cubic LiRh2In (Fm-3m) by PBEsol+D3(BJ)-ATM -> calculated band gap 0.00 eV
2H-silver aluminate, shear strain of +2.25% between the [11-20] and [0001] directions by DFT (r2SCAN) (remark: without LO-TO splitting) -> ω_max(Γ) 807 cm-1 [experiment: unstrained AgAlO2 (3-layer polytype, R-3m): highest zone-centre phonon 711 cm⁻¹ (powder, Raman)]
monoclinic ordered Sr2.5Ca0.5Sb2 (C2/m) by r2SCAN+rVV10 -> hull distance 94 meV/atom, cohesive energy 3.47 eV atom⁻¹, volumetric mass density 4.24 g/cm3, ΔH_f (incl. SOC) -1.160 eV atom⁻¹
orthorhombic CaNi5Ga7 (Imm2) by DFT (r2SCAN) -> Drude plasma frequency 3.43 eV, Fermi velocity v_F (rms) 3.62 ×10⁵ m/s, electrical resistivity times electron MFP 16.6 ×10⁻¹⁶ Ω m², minimum plasma energy ħω_p 3.07 eV, maximum plasma frequency 3.94 eV, ρ × λ (best axis) 14.1 ×10⁻¹⁶ Ω m²
monoclinic Ni8Al2Sn (C2/m) by DFT (r2SCAN) -> unscreened free-electron (Drude) plasma energy 4.08 eV, minimum principal-axis bare plasma energy ħω_p,min 3.86 eV, lowest plasmon energy ħω_pl 17.94 eV, localised surface plasmon Q factor (−ε_1/ε_2) for 633 nm light 0.48, percentage of solar radiation absorbed by an opaque slab 36 %, visible light transmission (VLT) through a 10 nm film 30 %
Mn0.5Ca1.5SiO4 (Pnma), random alloy by r2SCAN+U -> formation energy per atom -3.18 eV atom⁻¹
rhombohedral BaIr6In12 (R-3m) by DFT (r2SCAN) -> unscreened free-electron (Drude) plasma energy 3.29 eV, minimum principal-axis bare plasma energy ħω_p,min 3.05 eV, lowest plasmon energy ħω_pl 12.79 eV, localised surface plasmon Q factor (−ε_1/ε_2) for 633 nm light 0.02, percentage of solar radiation absorbed by an opaque slab 44 %, visible light transmission (VLT) through a 10 nm film 27 %
orthorhombic Sr3PdP4 (Immm) by DFT (r2SCAN) -> B/G 2.00, longitudinal sound velocity 4.97 km s⁻¹, v_t 2.72 km s⁻¹, average sound velocity 3.03 km s⁻¹, T_Debye 311 K, minimal lattice thermal conductivity (k_min) 0.69 W/(m·K)